Computed values

Compound & Space group & Case & Theory & Remark & Result & lab value \\
\hline
LiEuAs & Pnma & - & r2SCAN & - & volume 21.9 Å³ per atom & - \\
YCrO4 & I4122 & - & r²SCAN+U & - & average on-site plus induced spin moment μ_s per Cr 1 μB & - \\
BaBi2O4 & No. 12 & - & r²SCAN+rVV10 & - & nearest-neighbour bond length d(Bi–O) 2.02 Å; nearest-neighbour bond length d(Ba–O) 2.64 Å & - \\
BrCl2Np & No. 9 & - & r²SCAN+U & - & local magnetic moment on Np 3.71 μB & - \\
Cu4GeZn & No. 63 & - & r2SCAN & - & average Bader volume of Cu 12.3 Å³; average Bader volume of Zn 15.0 Å³; average Bader volume of Ge 15.4 Å³ & - \\
SiC (carborundum) & No. 156 & under uniaxial strain of +3% in the [11-20] direction, other dimensions fixed & non-SCC DFTB (tight binding) & without LO-TO splitting & highest Γ-point phonon frequency 783 cm^-1 & unstrained SiC (3-layer polytype, F-43m): highest zone-centre phonon = 795 cm⁻¹ (Raman) \\
CoInSr & No. 62 & - & HSE06 & - & calculated band gap 0.00 eV & - \\
AsGa3InP3 & No. 160 & -1.5% (0001) biaxial strain & GFN1-xTB (tight binding) & without LO-TO splitting & highest Γ-point phonon frequency 349 cm^-1 & - \\
scheelite-type calcium molybdenum oxide & No. 88 & - & PBE+U & - & static dielectric constant ε_0 12.4 & static permittivity = 9.5 (scheelite, ceramic, microwave, 2% Mo excess, sintered at 1000 C) \\
Sr4NpN4 & C2/m & - & r²SCAN+rVV10 & - & b-axis hole effective mass 0.54 m0; m_h* (8° from a*) 1.1 m0; effective hole mass along a direction tilted 8° from the c axis 3.0 m0 & - \\
Fe2Mg3O7 & No. 36 & - & r²SCAN+U and HSE06 & - & strongest IR peak position 433 cm^-1; highest infrared intensity among the vibrational modes 1200 km/mol; total IR intensity 12668 km/mol; maximum polar-mode LO frequency ω_LO 739 cm^-1 & - \\
AuLaTe2 & No. 57 & - & r²SCAN + SOC & - & magnitude of the valence-band spin splitting 0.00 meV; valence-band spin-splitting constant 0.00 eV Å; CB spin splitting 0.00 meV; linear spin-splitting coefficient of the conduction band 0.00 eV Å & - \\
Ba2Cu2AlF12 & P-1 & at 300 K & r2SCAN & - & lattice thermal conductivity along the a axis 1.9 W m-1 K-1; κ_ph ∥ b 1.7 W m-1 K-1; c-axis lattice thermal conductivity 1.7 W m-1 K-1 & - \\
Cu2O2Tl & No. 74 & - & r2SCAN & - & ΔE to next VB (same spin) 0.01 eV & - \\
GeO4Po & No. 88 & temperature: 900, bands: hse06, carriers: electrons, doping: 19 & r²SCAN's bands fitted to HSE06's (with spin-orbit coupling) & - & HSE06+SOC band gap of the bands used 3.45 eV & - \\
Rb2U3O8(TeO3)2 & P-1 & - & r²SCAN shifted to the HSE06 gap + SOC & - & n(589 nm) at 8° from c 1.85; refractive index for 589 nm light polarised at an angle of 45° to the b-axis 1.92; refractive index for 589 nm light polarised at an angle of 32° to the a-axis 1.96 & - \\
Lu2STe & No. 166 & - & LDA & - & E_form -1.66 eV atom⁻¹ & - \\
BaPt2ZnIn & I-4m2 & - & r2SCAN & - & DOS at E_F 0.46 per eV per atom & - \\
C2Ge7Sn & No. 119 & +1% (100) biaxial strain & PBEsol & - & volume 19.2 Å³ per atom & - \\
CaF6Sn2 & No. 2 & Li substitutional on Ca (LiCa) & r²SCAN+rVV10 with HSE06 band edges & - & acceptor level (-/0) above E_v 1.30 eV; acceptor level (-/0) below E_c 3.00 eV & - \\
AuSbTe & P21/c & - & r²SCAN+rVV10 & - & Pugh ratio (K/G) 2.80; longitudinal wave velocity 2.38 km/s; transverse sound velocity 1.17 km/s; average elastic wave velocity v_m 1.32 km/s; Debye temperature (Θ_D) 127 K; glass limit of κ_lat 0.28 W m-1 K-1 & - \\
Mo2S2Se2Te2W & No. 156 & - & HSE06 & - & calculated minimum vertical gap between the valence and conduction bands 0.43 eV; calculated E_g^SOC 0.12 eV; calculated lowest direct energy gap with spin–orbit effects 0.25 eV & - \\
As4Ca3In2 & No. 58 & conduction electrons & HSE06 + SOC & - & peak τ-scaled power factor σS²/τ at 300 K 7.5 ×10¹⁰ W/(m K² s); peak τ-scaled power factor σS²/τ at 600 K 18 ×10¹⁰ W/(m K² s); peak τ-scaled power factor σS²/τ at 900 K 28 ×10¹⁰ W/(m K² s) & - \\
HfIn2S3 & No. 11 & - & HSE06 & - & calculated band gap 0.41 eV & - \\